Simulation summary

Task: estimate the DD-r2SCANH with spin-orbit coupling result for NaPaKr2Cl6 in Fm-3m, No. 225.
Answer: computed Eg 6.16 eV

Task: estimate the r2SCAN+rVV10 result for lead squarate (PbC4O4) in C2/m, No. 12.
Answer: ΔHf -0.57 eV/atom

Q: What does r2SCAN+U give for NaMn3O4 in I-4, No. 82?
A: The computed Eg is 1.06 eV.

Task: estimate the PET-OMAD-S (machine-learned potential) result for ordered CdTe0.75S0.25 in P-43m, No. 215.
Answer: GH 12.44 GPa, VRH Young's modulus 34.05 GPa, maximum zone-centre vibrational frequency of the computational cell 235.0 1/cm, ΔE_mix vs. F-43m CdTe and F-43m CdS 24.67 meV/atom, Poisson's ratio (Voigt–Reuss–Hill average) 0.369 and longitudinal wave velocity of the polycrystalline aggregate 3.248 km/s

Q: What does optB86b-vdW give for indium sulphide (In2S3) in R3m, No. 160?
A: The mean atomic volume is 24.1 Å^3/atom.
In experiments on In2S3 (R-3c), the volume is 21.83 Å³/atom (diffraction).

Q: What does rVV10 give for a sheet of V2MoO8 in Cm (1 layer)?
A: The energy of cleavage is 0.46 J/m2.

Task: estimate the r²SCAN result for RbGaSe2 in C2/m, No. 12.
Answer: magnetic moment per atom 0.00 μB/atom

Q: What does r²SCAN give for BaCdSnTe4 in I-4, No. 82?
A: The magnetic moment per atom is 0.00 μB/atom.

Task: estimate the r²SCAN result for Th2Ni2Sn in Cmmm.
Answer: density 10.59 g/cm^3, decomposition energy ΔEd (compound minus competing phases) 8 meV/atom, cohesive energy 5.48 eV/atom and total DOS at the Fermi energy 0.70 per eV per atom

Q: What does PBE+D3(BJ) give for rock-salt BaS in Fm-3m (+2.4% biaxial strain in the (001) plane)?
A: The lowest zone-center optical phonon frequency (negative if imaginary) is 122.5 1/cm.

Task: estimate the r²SCAN result for Hf2N2S in P-3m1, No. 164.
Answer: density 9.73 g/cm^3 and cohesive energy 7.03 eV/atom

Task: estimate the WC result for RuCu2Al in P-3m1, No. 164 (remark: doubtful).
Answer: average Fermi velocity 3.128 10⁵ m/s

Q: What does r²SCAN give for AgBiHgI6 in R3?
A: The ε∞ (r2SCAN) is 6.41.

Q: What does PBEsol give for indium(III) nitride (InN) (uniaxial ε_[0001] = +2.4%, ε⊥ = 0)?
A: The average nearest-neighbor distance is 2.168 Å, the smallest first-neighbour distance of indium is 2.168 Å and the distance from indium to the furthest atom in its first coordination sphere is 2.186 Å.

Q: What does PBEsol give for beta-MoB2 in R-3m (+0.5% biaxial strain in the (0001) plane)?
A: The intrinsic resistivity at 300 K is 9.6 μΩ-cm.
As measured, unstrained MoB2 (hexagonal, P6/mmm) has a resistivity of 45 μΩ cm.

Q: What does r2SCAN+rVV10 give for BaPbSnBi in Pmmm, No. 47?
A: The mean atomic volume is 32.1 Å^3/atom.